r2SCAN+rVV10 run on Cs2CO3 (P21/c) (remark: it relaxed far from the starting structure) finished: theoretical minimum direct band gap = 4.09 eV
HSE06 run on rhombohedral barium manganate(V) (Ba3Mn2O8) (R-3m) finished: theoretical minimum direct band gap = 3.68 eV
HSE06 run on rhombohedral Cs2NiPu3O12 (R-3m) finished: theoretical minimum direct band gap = 2.18 eV
HSE06 run on rhombohedral Na2Pb(SeO4)2 (R-3m) finished: theoretical minimum direct band gap = 5.67 eV, theoretical band gap including spin-orbit coupling = 4.74 eV, theoretical SOC-corrected minimum direct gap = 5.32 eV
r2SCAN+rVV10 run on monoclinic K2UNp2Se6 (C2/m) finished: theoretical minimum direct band gap = 0.66 eV, theoretical band gap including spin-orbit coupling = 0.48 eV
r2SCAN+rVV10 run on Tl2PbCl8 (C2/m) finished: theoretical minimum direct band gap = 2.38 eV, theoretical band gap including spin-orbit coupling = 2.12 eV
HSE06 run on CsCoMnCl6 (C2) finished: theoretical minimum direct band gap = 1.66 eV
HSE06 run on trigonal Cs2NaCrCl6 (P-3m1) finished: theoretical minimum direct band gap = 4.27 eV
HSE06 run on orthorhombic La2CuInS5 (Pnma) finished: theoretical minimum direct band gap = 1.87 eV, theoretical band gap including spin-orbit coupling = 1.83 eV
HSE06 run on LaP3O9·3H2O (P-6) finished: theoretical minimum direct band gap = 7.66 eV, theoretical band gap including spin-orbit coupling = 7.31 eV
HSE06 run on orthorhombic Sc3AlO6 (Cmc21) finished: theoretical minimum direct band gap = 5.99 eV, theoretical band gap including spin-orbit coupling = 5.99 eV
HSE06 run on hexagonal Gd3ZnAlS7 (P63) finished: theoretical minimum direct band gap = 3.31 eV
r2SCAN+rVV10 run on orthorhombic Rb2Pt3PuS6 (Fmmm) finished: theoretical minimum direct band gap = 0.94 eV
HSE06 run on monoclinic Rb3Ac2InO6 (C2/m) finished: theoretical minimum direct band gap = 3.66 eV, theoretical band gap including spin-orbit coupling = 3.44 eV, theoretical SOC-corrected minimum direct gap = 3.45 eV
HSE06 run on triclinic WTe2SO12 (P-1) finished: theoretical minimum direct band gap = 1.88 eV
HSE06 run on monoclinic Ag2HgSiTe2Se2 (C2) finished: theoretical minimum direct band gap = 1.01 eV, theoretical band gap including spin-orbit coupling = 0.86 eV
HSE06 run on orthorhombic HgCdS2 (Pna21) finished: theoretical minimum direct band gap = 1.29 eV, density ρ = 6.08 g cm⁻³, signed distance to the hull of all other phases (positive above) = 2 meV atom⁻¹
HSE06 run on trigonal calcium carbonate (CaCO3) (P321) finished: theoretical minimum direct band gap = 7.41 eV
HSE06 run on tetragonal lead(II) oxide (PbO) (P4/ncc) finished: theoretical minimum direct band gap = 2.67 eV, theoretical band gap including spin-orbit coupling = 2.63 eV; vs measured: PbO (P4/nmm): smallest direct gap = 2.84 eV (300 K, optical absorption); PbO (phase not stated): band gap = 2.8 eV
r2SCAN run on rhombohedral SiP3H (R3) finished: theoretical minimum direct band gap = 1.95 eV
HSE06 run on KAg2YCl6 (R3) finished: theoretical minimum direct band gap = 4.08 eV, theoretical band gap including spin-orbit coupling = 4.03 eV
r2SCAN+rVV10 run on manganese germanium diphosphide chalcopyrite finished: theoretical minimum direct band gap = 1.36 eV
HSE06 run on triclinic Na19Sm13Bi8O40 (P1) (remark: 4f levels left out) finished: theoretical minimum direct band gap = 1.51 eV, theoretical band gap including spin-orbit coupling = 1.33 eV
HSE06 run on monoclinic Ca2ScIrO6 (P21/c) finished: theoretical minimum direct band gap = 1.02 eV
HSE06 run on monoclinic MgCm2VO6 (C2/m) finished: theoretical minimum direct band gap = 2.66 eV, theoretical band gap including spin-orbit coupling = 2.65 eV
HSE06 run on triclinic Ca2(SO3)(SO4) (P-1) finished: theoretical minimum direct band gap = 6.42 eV, theoretical band gap including spin-orbit coupling = 6.37 eV
HSE06 run on Na8AmSi6O18 (R-3m) finished: theoretical minimum direct band gap = 2.86 eV
HSE06 run on monoclinic KCe2PaO6(O2) (P2/m) finished: theoretical minimum direct band gap = 2.95 eV, theoretical band gap including spin-orbit coupling = 2.78 eV, theoretical SOC-corrected minimum direct gap = 2.85 eV
HSE06 run on tetragonal Li2CuNbS4 (P-42m) finished: theoretical minimum direct band gap = 3.37 eV
r2SCAN run on orthorhombic TlNbV2O8 (Pnma) finished: theoretical minimum direct band gap = 2.88 eV, theoretical band gap including spin-orbit coupling = 2.81 eV
HSE06 run on Na3MnH7 (Fmm2) finished: theoretical minimum direct band gap = 2.72 eV
r2SCAN+rVV10 run on triclinic C18H24CuN6O6 (P-1) finished: theoretical minimum direct band gap = 2.09 eV